Values from experiment

As measured, LiCaCrF6 (LiCaAlF6 type, P-31c, 18 atoms per cell) is found to have a conventional cell volume of 218.5 Å³.
As measured, C5H8O5N12 (P-1, 60 atoms per cell, 296 K, diffraction) is found to have a conventional cell volume of 594.4 Å³.